DFT results

We ran r2SCAN meta-GGA on gallium arsenate (C222₁, #20) (absolute temperature 300 K) and found that its median speed (heat carriers) is 2.5 km/s.
When LaIr2 on SiGe(110) is calculated with r2SCAN with HSE06 band edges (remark: this method failed its lab check), the electron barrier is 0.88 eV and the hole barrier is 0.16 eV.
We ran r2SCAN+U on the (1 1 0) facet of fergusonite cerium niobate (terminated by CeO over O, from the bulk band edges) and found that its surface ionization energy is 2.5 eV.
When PdRuAs (F4̄3m, #216) is calculated with r2SCAN meta-GGA, the states at the Fermi level per eV per atom of its element (Ru 4d) is 0.83, the states at the Fermi level per eV per atom of its element (Pd 4d) is 0.19, the states at the Fermi level per eV per atom of its element (As 4s) is 0.036 and the states at the Fermi level per eV per atom of its element (As 4p) is 0.13.
When the (0 0 1) facet of SrZrP₂O₈ (P1̄, #2) (terminated by 2 O over P, from the bulk band edges) is calculated with r2SCAN meta-GGA, the surface ionization energy is 8.4 eV.
When In₅CuLa (P4/mmm, #123) is calculated with r2SCAN meta-GGA, the bulk modulus is 59 GPa.
We ran r2SCAN meta-GGA on Au₁₂Ca (I4/mmm, #139) and found that its colour CIELAB (L*) is 82, its colour CIELAB (a*) is 6, its colour CIELAB (b*) is 15 and its colour CIELAB (C*) is 16.
We ran r2SCAN meta-GGA on the (101̄1) facet of CuPdLa (P6̄m2, #187) (terminated by Pd over La) and found that its work function is 3.1 eV.
We ran HSE06 hybrid DFT on AgAuTe (F-43m) and found that its calculated band gap is 0.0 eV.
When HoZn (Pm-3m) is calculated with r2SCAN meta-GGA, the mean Bader basin volume (Ho) is 18.4 Å³ and the mean Bader basin volume (Zn) is 25.5 Å³.
We ran r2SCAN meta-GGA on MgGeN2 (I-42d) and found that its largest Pockels coefficient is 0.25 pm/V, its largest n3r is 2.46 pm/V and its largest n3r over the permittivity along the field is 0.25 pm/V.
When NbYSi (I4/mmm, #139) is calculated with r2SCAN meta-GGA (remark: metallic, and in good metals electrons carry most of the heat), the bulk over shear modulus is 2.58, the longitudinal sound speed is 5.36 km/s, the transverse sound speed is 2.71 km/s, the mean sound speed is 3.04 km/s, the Debye temperature is 329 K and the minimum lattice thermal conductivity is 0.80 W/(m K).
We ran DD-RSH-CAM on Li on Zn's site in CdZnS2 (Pmc21) and found that its transition level above valence band (+1/-1) is 0.63 eV and its transition level below conduction band (+1/-1) is 2.62 eV.
We ran HSE06+D3 on C₄H₁₀N₄Se₂ (P1̄, #2) (under 4 GPa) and found that its calculated smallest direct gap is 3.926 eV.
We ran r2SCAN meta-GGA on the (101̄1) facet of Pt₆Fe₇ (R3̄m, #166) (4.1 Å slab) and found that its calculated band gap is 0.0 eV.
When Mo3N (P-6m2) is calculated with r2SCAN meta-GGA, the density is 9.602 g/cm³, the mean distance to the nearest neighbour is 2.330 Å, the lattice constant a is 2.842 Å, the lattice constant c is 7.462 Å and the mean distance from the Mo site to its first shell of neighbours is 2.616 Å.
When the point defect B(C) (site 2 of 2) in Ti₈C₃N₄ (C2/m, #12) (1 of 6 replaced) is calculated with HSE06 hybrid DFT, the substitution energy is 0.9 eV.
When AlGaLa₂O₆ (C2/m, #12) is calculated with r2SCAN meta-GGA, the static permittivity is 27.
We ran LMBJ on wurtzite beryllium oxide (P6₃mc, #186) (shear strain of +3.6% between the [112̄0] and [0001] directions) and found that its calculated smallest direct gap is 9.708 eV. Experimentally, unstrained BeO (wurtzite, P63mc) has a band gap of 10.6 eV.
When N on S's site in NaErS2 (R-3m) is calculated with r2SCAN with HSE06 band edges (remark: 4f levels left out), the transition level above valence band (0/-1) is 0.86 eV and the transition level below conduction band (0/-1) is 2.39 eV.
When conduction electrons in AuLa₂As₂O (C2/m, #12) is calculated with r2SCAN+SOC (remark: The undoped crystal's own electrons and holes change the coefficient by 10 μV/K or more up to 10¹⁹ per cm³ at 300 K, up to 10²⁰ at 600 K and up to 10²⁰ at 900 K, and the second set's often at heavier doping and lower temperature too. Those values hang on the gap, and on giving electrons and holes the same relaxation time. r2SCAN usually makes a gap too narrow. HSE06 gives these bands a gap of 0.27 eV), the Seebeck coefficient at 900 K (doping 1e+18 per cm³) is -3 μV/K, the Seebeck coefficient at 900 K (doping 1e+19 per cm³) is -21 μV/K, the Seebeck coefficient at 900 K (doping 1e+20 per cm³) is -142 μV/K and the Seebeck coefficient at 900 K (doping 1e+21 per cm³) is -91 μV/K.
When gadolinium chromite (Pnma, #62) (absolute temperature 600 K) is calculated with r2SCAN+U, the frequency below which heat is carried (50%) is 64 cm-1 and the frequency below which heat is carried (90%) is 253 cm-1.
We ran r2SCAN meta-GGA on InAgLa₂S₅ (Cmc2₁, #36) and found that its refractive indices for light polarised (along a) is 2.753, its refractive indices for light polarised (along b) is 2.716 and its refractive indices for light polarised (along c) is 2.764.
We ran DFT-LDA on a two-dimensional crystal of CdAt₂ (R3̄m, #166) (1 ML) and found that its cleavage energy is 0.1 J/m².